First-principles data

1. tetragonal CrCoCuO4 [P4_122], evaluated at temperature T = 300 K: r2SCAN+U a-axis lattice thermal conductivity 7.7 W/m-K, lattice thermal conductivity along the b axis 7.7 W/m-K, c-axis phonon thermal conductivity k_ph 6.5 W/m-K
2. rhombohedral BiSbTe3 [R3m], P_i center: r2SCAN+rVV10, against HSE06's band edges donor ionization energy 0.48 eV, acceptor level above the VBM 0.16 eV, deepest defect transition level, from the nearer of the VBM and CBM 0.16 eV
3. Li2Pd3B [P4332]: r2SCAN Pd 4d partial density of states at the Fermi level per eV per Pd atom 0.24, B 2p partial density of states at the Fermi level per eV per B atom 0.69
4. monoclinic WZn2O4 [C2/c], Cl_O center, Wyckoff position 8f (0.15, 0.29, 0.68), at the chemical potential limit most favorable to the defect: r2SCAN with HSE06 band edges (remark: further charges may be stable) E_f(q = +1, E_F = E_VBM) 0.96 eV, E_f(q = 0, E_F = E_VBM) 1.70 eV, E_f(q = -1, E_F = E_VBM) 2.60 eV
5. CuMgRhO4 [Imma]: r2SCAN+U mean Bader effective charge Q_B of Cu 1.22 e, mean Bader effective charge Q_B of Mg 1.75 e, mean Bader effective charge Q_B of Rh 1.60 e, mean Bader effective charge Q_B of O -1.14 e
6. SrSnSe3 [Pnma], at 300 K: r2SCAN+rVV10 cutoff frequency for 50% of the phonon heat transport in 100 nm grains 52 cm-1, cutoff frequency for 90% of the phonon heat transport in 100 nm grains 129 cm-1
7. SiP [R3m], +3% uniaxial strain along [1-100]: HSE06+D3(BJ) calculated minimum direct band gap 2.188 eV [experiment: unstrained SiP (Cmc21): band gap = 1.71 eV]
8. rhombohedral OsInMg2O6 [R3]: r2SCAN shifted to the HSE06 gap calculated optical absorption onset relative to E_g 0.22 eV, direct optical absorption onset E_onset at 10 μm⁻¹ 2.94 eV, absorption coefficient at 589 nm from direct transitions 0.00 per μm, photovoltaic efficiency limit of a 0.5 μm film from direct optical transitions 7.6 %
9. monoclinic IrCa2Li3O6 [C2/m]: r2SCAN effective density of states at the valence band edge at 300 K 8.6e+20 cm^-3, energy offset ΔE to the next same-spin valence band 1.40 eV, energy separation between the spin-up and spin-down valence-band maxima 0.30 eV
10. Hf5Pt3 [P63/mcm], neutral Pt vacancy, 32-atom cell: MS-PBEl density of electronic states g(E) within roughly 0.4 eV on either side of the Fermi level 0.894 states/eV per atom
11. trigonal BiSrRbCl6 [P-31c]: r2SCAN+rVV10 V/N 34 Å³/atom
12. orthorhombic Mg2Cd3Se4Te [Imm2]: PBE0-1/3 calculated band gap 2.8 eV
13. 1T-HfSe2 [P-3m1], N_Se center, at the chemical potential limit most favorable to the defect: r2SCAN+rVV10 with HSE06 band edges midgap formation energy 0.63 eV
14. monoclinic C4H16Mn2N2O14P2 [P2_1/c]: r2SCAN+U+rVV10 energy above the convex hull 56 meV per atom, crystallographic density D_x 2.29 g/cm3
15. orthorhombic Co2P, double counting: fixed, kelvin: 600: PBEsol+DMFT at 600 K with a fixed double counting DMFT magnetic-ion character of the band-edge states (lesser of the two edge values, 0 if there is no gap or a broad band defines it) 0.00 %
16. monoclinic SrTiF6·2H2O [P2_1/c]: r2SCAN vibrational contribution to the free energy at 50 K 128 meV per atom, vibrational contribution to the free energy at 100 K 126 meV per atom, vibrational contribution to the free energy at 200 K 115 meV per atom, vibrational contribution to the free energy at 298 K 97 meV per atom, vibrational contribution to the free energy at 600 K 9 meV per atom, vibrational contribution to the free energy at 1000 K -157 meV per atom